First-principles data

When BiLaSr2O6 (space group #12) is calculated with r²SCAN, the compression modulus is 117 GPa.
As measured, NbN (Fm-3m) has a bulk modulus of 319 GPa (on a polycrystal). We ran MACE-MPA-0 (machine-learned potential) on niobium nitride (space group #225) (on the lattice of HfN) and found that its compression modulus is 228 GPa.
We ran r2SCAN+U+rVV10 on CoSeO3·H2O (space group #14) and found that its compression modulus is 35 GPa.
We ran r2SCAN+rVV10 on Ga2BaSe2S2 (space group #66) and found that its compression modulus is 34 GPa.